Calculated properties

compound & space group & case & functional & remark & result & measured \\
\hline
orthorhombic Au-In-Sn compound AuIn$_2$Sn$_2$ (010) surface & Fmm2, no. 42 & thickness t = 9.7 Å & PET-OMAD-S (machine-learned potential) & doubtful & surface energy σ 0.43 J/m² & - \\
orthorhombic cadmium gallium antimonide (Cd$_3$GaSb$_3$) & C222$_1$, no. 20 & - & r2SCAN+rVV10 & - & E$_{form}$ 0.06 eV per atom & - \\
orthorhombic Re$_2$O$_6$H & Amm2, no. 38 & - & r2SCAN & - & E$_{form}$ -1.59 eV per atom & - \\
monoclinic calcium chromium rhodium oxide (CaCrRhO$_4$) & P2$_1$/m, no. 11 & - & r2SCAN+U & - & calculated E$_g$^dir 1.99 eV & - \\
cubic magnesium nickel zinc nitride (MgNi$_6$ZnN$_2$) & Fm$\bar{3}$m, no. 225 & temperature: 300 & PET-OMAD, anharmonic (SCPH), static frequency at 300 K, on a structure that the potential relaxed and DFT didn't & - & static-limit frequency of the softest q = 0 optical phonon at room temperature from SCPH with a machine-learned force field 102 cm⁻¹ & - \\
cubic zirconium titanium fluoride (ZrTiF$_6$) & Fm$\bar{3}$m, no. 225 & - & r2SCAN+U & - & mass density 2.98 g/cc; energy relative to competing phases 34 meV/atom & - \\
triclinic BeBaSi$_2$O$_6$ & P1, no. 1 & - & r2SCAN & - & mass density 4.12 g/cc; energy relative to competing phases 50 meV/atom; cohesive energy (E$_{coh}$) 6.34 eV per atom & - \\
monoclinic calcium osmium hydride (Ca$_5$Os$_2$H$_{12}$) & Cm, no. 8 & - & r2SCAN & - & mass density 4.20 g/cc; cohesive energy (E$_{coh}$) 3.47 eV per atom & - \\
CuAu-ordered Ga$_2$AsSb & P$\bar{4}$m2, no. 115 & - & PET-OMAD-S (machine-learned potential) & without LO-TO splitting & top zone-centre optical mode 237 cm⁻¹ & - \\
monoclinic zirconium diselenide & P2$_1$/c, no. 14 & - & PET-MAD-S 1.6 (machine-learned potential) & - & E$_{form}$ -1.48 eV per atom & - \\
trigonal strontium cadmium antimonide (SrCd$_2$Sb$_2$) & P$\bar{3}$m1, no. 164 & - & r2SCAN & - & calculated E$_g$ 0.35 eV & - \\
Mg3P2 & P-3m1 & - & an independent-particle absorption spectrum (r2SCAN, shifted to HSE06's gap) & - & electronic contribution to the relative permittivity at the independent-particle level 8.09; zero-frequency birefringence at the independent-particle level 0.105; independent-particle refractive index in the long-wavelength limit 2.84; difference in optical absorption threshold between polarizations 0.48 eV; calculated absorption onset offset E$_{onset}$ − E$_g$ 1.13 eV & - \\
monoclinic niobium rhenium oxide (NbReO$_6$) & C2, no. 5 & - & r2SCAN+rVV10 & - & E$_{form}$ -2.12 eV per atom & - \\
hexagonal TiBaGe$_3$O$_9$ & P$\bar{6}$c2, no. 188 & - & r2SCAN & - & largest squared coupling factor of the longitudinal thickness mode 0.1 %; maximum longitudinal piezoelectric strain coefficient 1.1 pC/N; piezoelectric coefficient e$_{33}$ along the direction of its maximum 0.11 C/m2; maximum effective transverse piezoelectric coefficient e$_{31}$,f 0.15 C/m2; maximum piezoelectric voltage constant g$_{33}$ 10.7 mV m/N; largest ratio of the squared effective piezoelectric coefficient e$_{31}$,f to the absolute permittivity 0.2 GPa & - \\
hexagonal Ti-Ta-Cu compound TiTaCu$_2$ & P$\bar{6}$m2, no. 187 & - & EAM (force field) & - & volume 14.7 A^3/atom & - \\
tetragonal Sc-Mn-Al compound ScMn$_4$Al$_8$ & I4/mmm, no. 139 & - & r2SCAN & - & mass density 4.10 g/cc; energy relative to competing phases 17 meV/atom; cohesive energy (E$_{coh}$) 3.86 eV per atom; DOS at E$_F$ 0.28 per eV per atom & - \\
BaCu3AsS & P3m1 & - & r2SCAN & - & magnetic moment 0.00 Bohr magnetons per atom & - \\
orthorhombic cesium calcium zinc telluride (Cs$_2$CaZn$_2$Te$_4$) & Ibam, no. 72 & - & r2SCAN & - & magnetic moment 0.00 Bohr magnetons per atom & - \\
zinc blende SiGe & F$\bar{4}$3m, no. 216 & P = 1.5 GPa & PBEsol & without LO-TO splitting & top zone-centre optical mode 417 cm⁻¹ & Si0.5Ge0.5 (diamond-type random alloy, Fd-3m): highest zone-centre phonon = 490 cm⁻¹ (film, 300 K, Raman scattering) \\
rhombohedral yttrium scandium selenide (YScSe$_2$) & R3m, no. 160 & - & r2SCAN & - & magnetic moment 0.00 Bohr magnetons per atom & - \\
KAlMo2O8 & R-3 & - & r2SCAN & - & volume 15.1 A^3/atom & - \\
trigonal potassium lithium cobalt hydride (K$_2$LiCoH$_6$) & P$\bar{3}$m1, no. 164 & - & HSE06 & - & calculated E$_g$^dir 4.54 eV & - \\
Sr2MnFeO5 & I4mm & - & r2SCAN & - & mass density 5.21 g/cc; cohesive energy (E$_{coh}$) 5.27 eV per atom & - \\
hexagonal Ba$_2$SrO$_6$ & P$\bar{6}$2m, no. 189 & - & r2SCAN & - & mass density 4.51 g/cc; energy relative to competing phases 84 meV/atom; cohesive energy (E$_{coh}$) 4.55 eV per atom & - \\